First-principles data

compound & symmetry & case & experiment & functional & remark & result \\
\hline
Al$_{5}$GaP$_{6}$ & P$\bar{4}$m2 & $\mathrm{Ga_{Al}}^{0}$ (site 3 of 3), simulation box of 48 atoms & - & HSE06 & - & calculated largest eigenvalue gap in the neighborhood of the Fermi level 2.275 eV; calculated HOMO-LUMO energy gap ΔE$_{HL}$ 2.275 eV \\
CdO$_{8}$Zn$_{7}$ & Amm2 & $\mathrm{Ni_{Zn}}$ (site 1 of 4), on 1 of 14 sublattice sites & - & HSE06 & - & calculated largest eigenvalue gap in the neighborhood of the Fermi level 1.889 eV; calculated HOMO-LUMO energy gap ΔE$_{HL}$ 1.889 eV; net spin magnetisation per cell 2 μ_B; max. atomic spin moment m$_{s}$ 1.730 μ_B \\
Al$_{6}$Ge$_{5}$ & R$\bar{3}$c & - & - & PBEsol & - & calculated largest eigenvalue gap in the neighborhood of the Fermi level 0.385 eV; calculated HOMO-LUMO energy gap ΔE$_{HL}$ 0.385 eV \\
beta-tellurium trioxide & - & - & band gap = 3.1 eV (reanalysis of a published diffuse reflectance spectrum) & HSE06 & - & calculated largest eigenvalue gap in the neighborhood of the Fermi level 3.013 eV; calculated HOMO-LUMO energy gap ΔE$_{HL}$ 3.013 eV \\
BrCl$_{2}$Cs$_{3}$ & P$\bar{3}$m1 & $\mathrm{S_{Br}}$, on 1 of 4 sublattice sites & - & r2SCAN & - & calculated largest eigenvalue gap in the neighborhood of the Fermi level 3.768 eV; calculated HOMO-LUMO energy gap ΔE$_{HL}$ 0.000 eV \\
CaIrO3-type magnesium metagermanate & - & $\mathrm{In_{Ge}}$, 25% In-doped & undoped MgGeO3 (Pbca): optical gap = 5.68 eV (polycrystal, 295 K, diffuse reflectance) & HSE12s & doubtful: the run may have ended in a false, metastable or unconverged electronic or spin state & calculated largest eigenvalue gap in the neighborhood of the Fermi level 3.539 eV; calculated HOMO-LUMO energy gap ΔE$_{HL}$ 0.000 eV \\
alpha-V2O5 & Pmmn & Zr substituting for V, 1 in 8 & undoped V2O5 (Pmmn): band gap = 2.2 eV & DD-RSH-CAM & - & calculated largest eigenvalue gap in the neighborhood of the Fermi level 4.258 eV; calculated HOMO-LUMO energy gap ΔE$_{HL}$ 4.258 eV; net spin magnetisation per cell 1 μ_B; max. atomic spin moment m$_{s}$ 0.784 μ_B \\
CdPb$_{6}$S$_{8}$Sn & P2/m & $\mathrm{V_{Pb}}^{0}$ (site 1 of 4), simulation box of 32 atoms & - & M06-2X & - & calculated largest eigenvalue gap in the neighborhood of the Fermi level 2.939 eV; calculated HOMO-LUMO energy gap ΔE$_{HL}$ 2.939 eV \\
InAl2N3 & Cc & neutral N vacancy (site 2 of 3), 36-atom cell & - & LDA & doubtful: the moment doesn't fit the electron count, so bands are partly filled on this k-mesh & calculated largest eigenvalue gap in the neighborhood of the Fermi level 1.914 eV; calculated HOMO-LUMO energy gap ΔE$_{HL}$ 0.000 eV \\
InNb$_{2}$Rh$_{2}$Sb & I$\bar{4}$2d & - & - & MN12-SX & - & calculated largest eigenvalue gap in the neighborhood of the Fermi level 1.033 eV; calculated HOMO-LUMO energy gap ΔE$_{HL}$ 1.033 eV \\
Al$_{9}$InSb$_{10}$ & P1 & $\mathrm{V_{Al}}^{0}$ (site 3 of 9), simulation box of 40 atoms & - & PBEsol & - & calculated largest eigenvalue gap in the neighborhood of the Fermi level 0.810 eV; calculated HOMO-LUMO energy gap ΔE$_{HL}$ 0.000 eV \\
VPO4F & P-1 & - & - & PBE0-1/3 & doubtful & calculated largest eigenvalue gap in the neighborhood of the Fermi level 4.670 eV \\
CdZn5Se6 & Cm & P substituting for Se (site 1 of 6), 1 in 18 & undoped CdZn5Se6 (alloy, F-43m): band gap = 2.43 eV (295 K, free-exciton photoluminescence) & HSE06 & - & calculated largest eigenvalue gap in the neighborhood of the Fermi level 2.099 eV; calculated HOMO-LUMO energy gap ΔE$_{HL}$ 0.000 eV \\
K$_{2}$O$_{5}$S$_{2}$ & P2$_{1}$/m & $\mathrm{V_{S}}^{0}$ (next to 2 O), simulation box of 36 atoms & - & HISS & - & calculated largest eigenvalue gap in the neighborhood of the Fermi level 5.450 eV; calculated HOMO-LUMO energy gap ΔE$_{HL}$ 5.450 eV \\
LiMnO2 & Fddd & Ag substituting for Li, 1 in 8 & - & HSE06 & - & calculated largest eigenvalue gap in the neighborhood of the Fermi level 2.275 eV; calculated HOMO-LUMO energy gap ΔE$_{HL}$ 2.275 eV; net spin magnetisation per cell 0.000 μ_B; max. atomic spin moment m$_{s}$ 3.482 μ_B \\
zirconium triselenide & P2$_{1}$/m & $\mathrm{Ru_{Zr}}$, on 1 of 8 sublattice sites & undoped ZrSe3 (ZrSe3 type, P21/m): optical gap = 1.25 eV & optB88-vdW & - & calculated largest eigenvalue gap in the neighborhood of the Fermi level 0.415 eV; calculated HOMO-LUMO energy gap ΔE$_{HL}$ 0.415 eV \\
CuInO$_{3}$SSr$_{2}$ & P4/nmm & - & band gap = 2.29 eV (powder, diffuse reflectance) & DD-r2SCANH & - & calculated largest eigenvalue gap in the neighborhood of the Fermi level 2.410 eV; calculated HOMO-LUMO energy gap ΔE$_{HL}$ 2.410 eV \\
zinc germanate & I4$_{1}$/amd & $\mathrm{Si_{Ge}}$, on 1 of 4 sublattice sites & undoped Zn2GeO4 (R-3): band gap = 4.68 eV & HSE06 & - & calculated largest eigenvalue gap in the neighborhood of the Fermi level 3.619 eV; calculated HOMO-LUMO energy gap ΔE$_{HL}$ 3.619 eV \\
Zn3Se2Te & C222 & Fe substituting for Zn (next to 3 Se and 1 Te), 1 in 12 & - & PBEsol & doubtful & calculated largest eigenvalue gap in the neighborhood of the Fermi level 0.300 eV \\
Mg3ZnSi2O8 & R-3m & Cl substituting for O (3-fold site), 1 in 16 & - & PBEsol & - & calculated largest eigenvalue gap in the neighborhood of the Fermi level 2.987 eV; calculated HOMO-LUMO energy gap ΔE$_{HL}$ 0.000 eV \\
K2VCl3F & Immm & Br substituting for Cl (next to 1 V), 1 in 15 & - & LDA+U & not the ground state & calculated largest eigenvalue gap in the neighborhood of the Fermi level 2.091 eV; calculated HOMO-LUMO energy gap ΔE$_{HL}$ 2.091 eV \\
AgCl$_{6}$Na$_{2}$Tl & R3 & $\mathrm{Cd_{Tl}}$, on 1 of 4 sublattice sites & - & r2SCAN & - & calculated largest eigenvalue gap in the neighborhood of the Fermi level 1.999 eV; calculated HOMO-LUMO energy gap ΔE$_{HL}$ 0.000 eV \\
MgO$_{8}$Sn$_{2}$Zn$_{3}$ & Imm2 & $\mathrm{Cu_{Zn}}$ (6-fold site), on 1 of 6 sublattice sites & - & DD-PBE0 & - & calculated largest eigenvalue gap in the neighborhood of the Fermi level 3.763 eV; calculated HOMO-LUMO energy gap ΔE$_{HL}$ 3.763 eV; net spin magnetisation per cell 1 μ_B; max. atomic spin moment m$_{s}$ 0.754 μ_B \\
BiIO$_{3}$Te & P2$_{1}$/c & $\mathrm{V_{O}}^{0}$ (site 1 of 3), simulation box of 24 atoms & - & rMS-RPBEl & - & calculated largest eigenvalue gap in the neighborhood of the Fermi level 1.917 eV; calculated HOMO-LUMO energy gap ΔE$_{HL}$ 1.917 eV \\